{"compound": "CoC₂N₂S₂", "space_group": "C2/m, #12", "system": "under an applied pressure of 2 GPa", "method": "N12", "max. atomic spin moment m_s [Bohr magnetons]": 0.835, "measured": "CoC2N2S2 (C2/m) at ambient pressure: ordered moment 3.02 μB (for Co, 1.5 K, neutron powder diffraction)"}